crystal & space group & system & method & remark & result & measured \\
\hline
BaCaCdP$_{2}$ & Cmc2$_{1}$ & - & r2SCAN & - & electron effective mass 0.38 m0 & - \\
magnesium carbonate (MgCO$_{3}$) & P321 & - & HSE06 & - & ion-clamped dielectric constant 2.61; refractive index n 1.62; optical birefringence 0.175; reflectivity below the band gap 0.055; electronic polarizability volume 3.93 Å³ per formula unit & MgCO3 (magnesite, R-3c): size of the birefringence = 0.202 (single crystal, at 589 nm); MgCO3 (trigonal): refractive index = 1.7 (at 589 nm, higher of two listed values) \\
K3Ba2PaS6 & C2/m & - & r2SCAN+rVV10 & - & B/G 1.70; longitudinal speed of sound 3.99 km/s; transverse acoustic velocity 2.29 km/s; average sound velocity 2.54 km/s; Debye temperature 243 K; minimal lattice thermal conductivity (k$_{min}$) 0.49 W/m-K & - \\
LiPuCl$_{5}$ & C2/c & - & r2SCAN+U & - & zz component of the Li electric-field-gradient tensor in its principal axis system -0.015 ×10²¹ V/m²; EFG asymmetry parameter η at the Li site 0.75; Li NQCC (absolute value) 0.014 MHz; position of the highest-frequency peak in the lithium NQR spectrum 0.008 MHz & - \\
Rb$_{2}$InP & Amm2 & - & r2SCAN+rVV10 shifted to the HSE06 gap & - & theoretical offset of the absorption onset above the band gap 0.04 eV; coefficient of direct absorption for 589 nm light 14 per μm; ideal solar cell efficiency for a 0.5 μm thick absorber with direct absorption only 22.2 % & - \\
monoclinic PbTi$_{3}$O$_{7}$(001) grown on trigonal HfS$_{2}$(0001) & - & - & r2SCAN+rVV10 with HSE06 band edges & - & E$_{v}$(PbTi$_{3}$O$_{7}$) - E$_{v}$(HfS$_{2}$) 0.30 eV; E$_{c}$(PbTi$_{3}$O$_{7}$) - E$_{c}$(HfS$_{2}$) 1.74 eV & - \\
BaSrPtAl & R3m & - & r2SCAN+rVV10 & - & volume per atom 35 Å³ per atom & - \\
Sr$_{2}$NiCu$_{3}$Ge$_{4}$ & P-4m2 & - & r2SCAN & - & Ni 3d orbital occupancy per atom 8.9; occupied Ni 3d band centre relative to E$_{F}$ -1.81 eV; Cu 3d orbital occupancy per atom 9.7; occupied Cu 3d band centre relative to E$_{F}$ -3.43 eV; Ge 4s orbital occupancy per atom 1.6; occupied Ge 4s band centre relative to E$_{F}$ -8.58 eV & - \\
Sr4AsP2 & I-42d & - & r2SCAN+rVV10 & - & shear elastic modulus 23.3 GPa; modulus of elasticity 59.3 GPa; Poisson's ratio (μ) 0.27; D$_{calc}$ 4.05 g/cm3; bulk modulus 43.7 GPa; universal anisotropy factor A$_{U}$ 0.56 & - \\
CoTi$_{2}$S$_{4}$ & C2/m & - & r2SCAN & - & average QTAIM atomic volume of Co 10.3 Å^3; average QTAIM atomic volume of Ti 9.0 Å^3; average QTAIM atomic volume of S 21.5 Å^3 & - \\
Ru$_{2}$HfIn & Fm-3m & - & r2SCAN & - & mean net atomic charge of Ru from Bader analysis -1.01 e; mean net atomic charge of Hf from Bader analysis 1.62 e; mean net atomic charge of In from Bader analysis 0.40 e & - \\
cubic MgAl$_{2}$O$_{4}$(100)/tetragonal PbTiO$_{3}$(100) & - & - & r2SCAN+rVV10 & - & minimum distance across the interface d$_{min}$ 1.84 Å & - \\
SrV2SbO8 & C2/m & - & r2SCAN+U & - & Fermi-level density of states g(E$_{F}$) in the presence of SOC 0.22 per eV per atom & - \\
SrPdS2O & Cmcm & on the lattice of SrNiS2O & AM05 & - & DOS within ~0.2 eV of E$_{F}$ 0.437 states/eV per atom & - \\
CoIr$_{2}$Te$_{6}$ & C2/m & - & r2SCAN & - & elastic constant C$_{11}$ 203 GPa; elastic constant C$_{12}$ 45.0 GPa; elastic constant C$_{13}$ 53.5 GPa; elastic constant C$_{22}$ 166 GPa; elastic constant C$_{23}$ 39.6 GPa; elastic constant C$_{33}$ 110 GPa & - \\
Rb$_{4}$I$_{3}$BrF$_{4}$ & Amm2 & +1% strain applied along the [001] axis & LDA & - & theoretical energy gap 1.3 eV & - \\
Y$_{3}$Ge$_{2}$S & Immm & - & r2SCAN & - & imaginary part of the dielectric constant due to interband transitions at 3 eV 7.8; imaginary part of the dielectric constant due to interband transitions at 5 eV 7.0 & - \\
Sc$_{2}$PdPt$_{2}$Zn & Ibam & - & r2SCAN & - & imaginary part of the dielectric constant due to interband transitions at 0.5 eV 79; imaginary part of the dielectric constant due to interband transitions at 0.75 eV 64; imaginary part of the dielectric constant due to interband transitions at 1 eV 45; imaginary part of the dielectric constant due to interband transitions at 1.25 eV 31; imaginary part of the dielectric constant due to interband transitions at 1.5 eV 26; imaginary part of the dielectric constant due to interband transitions at 2 eV 26 & - \\
orthorhombic Cu$_{3}$Ge(100)/trirutile ZnSb$_{2}$O$_{6}$(101) & - & - & r2SCAN+rVV10 & - & minimum distance across the interface d$_{min}$ 1.85 Å; interface dipole potential step ΔV -1.07 eV & - \\
BiGeTe$_{3}$ & P-31m & - & r2SCAN+rVV10 & - & average QTAIM atomic volume of Bi 27.3 Å^3; average QTAIM atomic volume of Ge 20.0 Å^3; average QTAIM atomic volume of Te 41.0 Å^3 & - \\
Y$_{5}$Ge$_{3}$/c-BN(110) interface & - & - & r2SCAN & - & γ$_{int}$ 2.41 J/m² & - \\
CaMgGe & Pnma & Co$_{Mg}$ center & r2SCAN with HSE06 band edges & further charges may be stable & number of unpaired electrons (q = -1) 2 & - \\
BaLa$_{2}$ZnS$_{5}$ & I4/mcm & negative charge carriers (e⁻) & HSE06+SOC & - & Seebeck coefficient at room temperature and a carrier concentration of 1e+18 cm⁻³ -408 μV/K; Seebeck coefficient at room temperature and a carrier concentration of 1e+19 cm⁻³ -217 μV/K; Seebeck coefficient at room temperature and a carrier concentration of 1e+20 cm⁻³ -76 μV/K; Seebeck coefficient at room temperature and a carrier concentration of 1e+21 cm⁻³ -21 μV/K & - \\
RbAg$_{2}$FeV$_{2}$O$_{8}$ & P-3 & - & r2SCAN+U & - & Weiss temperature θ$_{W}$ -8.1 K & Curie-Weiss temperature = -20 K (roughly, from the magnetic susceptibility, on a powder) \\